compound & symmetry & system & expt. & theory & remark & result \\
\hline
rhombohedral Ba$_{3}$SnSe$_{3}$S & R3m & - & - & r2SCAN & - & theoretical density 4.78 g/cm³; decomposition energy ΔE$_{d}$ (compound minus competing phases) 10 meV/atom; cohesive energy (E$_{coh}$) 4.41 eV atom⁻¹ \\
Ca2CoTaO6 & R-3 & temperature: 300 & - & r2SCAN+U & - & maximum directional κ$_{L}$ at 300 K from the r2SCAN+U phonon Boltzmann transport equation 2.67 W/(m·K); average lattice thermal conductivity of the isotopically pure crystal at 300 K (BTE, r2SCAN+U) 2.58 W/(m·K); mean relative phonon linewidth at 300 K (r2SCAN+U) 4.0 %; proportion of κ$_{lat}$ carried by intermode tunnelling at 300 K calculated with r2SCAN+U 23 %; Γ$_{4ph}$/Γ$_{total}$ of heat-carrying phonons at 300 K (r2SCAN+U, BTE) 25 %; Λ$_{50}$ (r2SCAN+U phonon BTE, 300 K) 1.6 nm \\
rhombohedral Sn$_{3}$S$_{5}$Se & R3 & 2D sheet, thickness 1 layer & - & PBE+D3(BJ) & - & energy of cleavage 0.33 J/m2 \\
monoclinic NiFe$_{3}$V$_{2}$O$_{8}$ & C2/m & - & - & r2SCAN & - & formation enthalpy -1.95 eV atom⁻¹ \\
rock-salt TiC & Fm-3m & - & - & PBE & - & DOS within ~0.4 eV of E$_{F}$ 0.161 states/eV per atom \\
orthorhombic BN (boron nitride) & Fmm2 & +1.5% biaxial strain parallel to (010) & unstrained BN (F-43m): volume 5.91 Å³/atom (diffraction) & rev-vdW-DF2 & - & volume 9.3 Å^3/atom \\
monoclinic Ga$_{2}$AlPAs$_{2}$ & Pm & - & - & PBEsol & - & length of lattice vector a 6.854 angstrom; length of lattice vector b 3.958 angstrom; c lattice constant 9.688 angstrom \\
ZnGeN2 & R-3m & -1.2% biaxial strain in the (0001) plane & unstrained ZnGeN2 (Pna21): band gap 3.2 eV & PBE0@PBE & - & calculated band gap 2.73 eV \\
Ni3HfB2O8 & P21/c & - & - & r2SCAN+U & - & volume 9.6 Å^3/atom \\
rhombohedral NaTlS$_{2}$ & R-3m & - & - & MACE-MPA-0+D3(BJ) (machine-learned potential) & - & volume 21.8 Å^3/atom \\
orthorhombic ThPtSn & Pnma & - & - & r2SCAN & - & formation enthalpy -1.04 eV atom⁻¹ \\
monoclinic ZnNiF$_{5}$ & C2/c & - & - & r2SCAN+U & - & formation enthalpy -2.14 eV atom⁻¹ \\
ε-ZrH2 & I4/mmm & - & volume 9.25 Å³/atom (diffraction) & r2SCAN & - & volume 9.2 Å^3/atom \\
orthorhombic YTcGeSi & Cmcm & - & - & r2SCAN & the magnetic order is undecided & total magnetic moment per atom 0.08 Bohr magnetons per atom \\
orthorhombic MgAl$_{6}$P$_{6}$Te & Cmc2$_{1}$ & - & - & r2SCAN & - & volume 22.1 Å^3/atom \\
AgGaTe2 & I-42d & - & band gap 1.36 eV & PBEsol & - & calculated smallest direct gap 0.271 eV \\
rhombohedral BaTeO$_{3}$ (barium tellurite) & R3c & - & - & r2SCAN, static, by perturbation theory & - & powder average of the second-order non-linear coefficient d at zero frequency 5.91 pm/V; static SHG d$_{max}$ (parallel polarizations) 7.68 pm/V \\
hexagonal GdPtSn & P-62m & - & - & PBE & - & theoretical density 11.63 g/cm³; cohesive energy (E$_{coh}$) 5.21 eV atom⁻¹; Fermi-level density of states 0.35 per eV per atom \\
MnSiF6 & P312 & - & - & PET-OMat, quasi-harmonic to first order (on a structure that the potential relaxed and DFT didn't) & - & α$_{L}$ (directional avg., 300 K, ML potential) 11.4 ppm/°C; mean linear thermal expansion coefficient from 300 to 1000 K predicted by a machine-learning potential 13.2 ppm/°C; MLIP-predicted mode-averaged Gruneisen parameter at T = 300 K 0.72; MLIP-predicted coefficient of thermal expansion α$_{a}$ at 300 K 14.9 ppm/°C; MLIP-predicted axial thermal expansion coefficient α$_{b}$ at 300 K 14.9 ppm/°C; coefficient of linear thermal expansion parallel to c at 300 K (machine learning force field) 4.3 ppm/°C \\
tetragonal HgBe$_{14}$S$_{15}$ & I-4 & - & - & r2SCAN & - & total magnetic moment per atom 0.00 Bohr magnetons per atom \\
cubic YMgAu$_{2}$ & Fm-3m & wavelength: 633, thickness: 10 & - & PBE & - & C* value in CIELAB colour space 12; solar-weighted absorptance of a planar surface 29 %; visible light transmittance of a film 10 nm thick 49 %; hyperbolic bandwidth 0.00 eV; ΔR between polarizations at 633 nm 0 points \\
monoclinic NaCuFe$_{2}$S$_{4}$ & Cm & - & - & r2SCAN & - & site magnetic moment (max.) 3.36 μB; volume magnetization μ$_{0M}$ 0.00 T; energy advantage of parallel spin alignment over the best alternative arrangement -426 meV per magnetic atom \\
cubic Tl$_{2}$GeF$_{6}$ (thallium hexafluorogermanate) & Fm-3m & - & - & r2SCAN+rVV10 & - & effective mass of the large electron polaron 2.498 m₀; electron Fröhlich coupling constant α 5.30; large electron polaron binding energy 146.9 meV; Fröhlich hole–LO-phonon coupling constant α 10.70; mode-averaged longitudinal polar-optical phonon energy 26 meV; static dielectric constant used in the polaron calculation 11.5 \\
cubic AcCoO$_{3}$ & Pm-3m & - & - & r2SCAN & - & theoretical density 9.36 g/cm³ \\